Crystal & Space group & System & Method & Remark & Result & experiment \\
\hline
VCaO3 & #15 & - & r2SCAN+U & - & normalized volume derivative of the magnetic moment, (V/M)(dM/dV) 0.57; bulk modulus under hydrostatic loading 182 GPa & - \\
IrRhGe2 & #11 & - & DFT-r2SCAN & - & average Bader charge of Rh -0.37 e; average Bader charge of Ir -0.67 e; average Bader charge of Ge 0.52 e & - \\
BiIrTe & P213 & - & HSE06 + SOC & - & thermoelectric power of the undoped crystal at 600 K 299 μV K⁻¹; thermoelectric power of the undoped crystal at 900 K 150 μV K⁻¹ & - \\
AgSr2As2 & #12 & - & r2SCAN+rVV10 & - & average Bader charge of Sr 1.41 e; average Bader charge of Ag -0.31 e; average Bader charge of As -1.26 e & - \\
Mo2ZrO8 & #12 & - & r2SCAN+rVV10 and r2SCAN & - & average LO phonon energy 69 meV & - \\
Y3Gd5O12(1 1 1) slab & #24 & terminated by 3 O, with 3 O and 3 O beneath, from the bulk band edges & DFT-r2SCAN & - & E_vac − E_CBM 1.77 eV & - \\
W2InAgO8 & #13 & Ag on the In site & DFT-HSE06 & further charges may be stable & (-1/-2) defect level above the top of the valence band 1.13 eV; (-1/-2) defect level below the bottom of the conduction band 2.39 eV & - \\
Ni2IrPd & Pmmm & - & DFT-r2SCAN & With all its spins parallel, the crystal lies 5.5 meV per spin above this order in r2SCAN, which is far less than in the model. So its spins don't follow the model, and none of these values can be relied on & Curie–Weiss temperature 151 K; width of the magnon spectrum 171 meV & - \\
MnAgTe3 & #148 & - & r2SCAN+rVV10 & - & electronic DOS at the Fermi energy 0.52 per eV per atom & - \\
MnHf4P6O24 & #148 & - & r2SCAN+U & - & absolute local spin moment on Mn including SOC 4.41 μB; net spin magnetisation including spin-orbit coupling 5.00 μB per formula unit & - \\
CoLa3Te & #62 & - & r2SCAN+rVV10 & - & tellurium 5s occupation number per atom 1.6; mean energy of the filled tellurium 5s states measured from the Fermi level -12.23 eV; tellurium 5p occupation number per atom 4.4; mean energy of the filled tellurium 5p states measured from the Fermi level -4.08 eV & - \\
AgSc2 & #139 & - & MS1 & - & reflectance R at λ = 589 nm 51.10 %; real part of the complex refractive index at 589 nm 1.774; optical constant k at λ = 589 nm 2.611; real part of the complex refractive index at 193 nm 2.154; optical constant k at λ = 193 nm 1.723 & - \\
W & - & - & PBE+D3 & - & volume 15.8 Å³/atom & volume = 15.85 Å³/atom (diffraction) \\
Sb2Se & #164 & - & r2SCAN+D4, with independent particles & - & Im(ñ) of the film at 193 nm 1.58; 193 nm refractive index (RI) of the film 0.82 & - \\
Lu2N & #164 & - & DFT-r2SCAN & - & in-plane ρλ product 13.45 10⁻¹⁶ Ω m²; product of resistivity and electron mean free path along the c direction 14.85 10⁻¹⁶ Ω m² & - \\
SnAg2Te2 & #15 & - & r2SCAN+rVV10 & - & band gap pressure coefficient -115 meV/GPa; calculated ∂E_g/∂(ln V) 2.89 eV; calculated hydrostatic deformation potential of the lowest direct gap (dE/d ln V) 2.76 eV; bulk modulus under hydrostatic loading 25.1 GPa & - \\
ZnSeO4·H2O & C2/c & (111) surface, ending in O over O, from the bulk band edges & DFT-r2SCAN & - & E_vac − E_CBM 4.62 eV & - \\
PdNi3Si8 & #221 & - & DFT (LDA) & - & E_form -0.40 eV atom⁻¹ & - \\
Hf6Si2P & #189 & - & DFT-r2SCAN & - & electronic density of states N(E_F) with SO coupling 0.22 per eV per atom; atomization energy per atom with SOC 6.28 eV atom⁻¹ & - \\
Mn2P & #140 & - & PET-OMat-S (machine-learned potential) & - & volume 11.0 Å³/atom & Mn2P (P-62m): volume = 12.26 Å³/atom (diffraction) \\
Zr2OSe3 & #12 & - & r2SCAN+rVV10 & - & E_form -2.04 eV atom⁻¹ & - \\
GaHfPd2(10-16) slab & #194 & - & DFT-PBEsol & - & surface energy per unit area 1.95 J m-2 & - \\
ordered PbS0.75Te0.25 & #65 & - & DFT-r2SCAN & - & volume 28.7 Å³/atom & - \\
Y3HoCs4Se8 & #166 & - & r2SCAN+rVV10 & - & volume 31.8 Å³/atom & - \\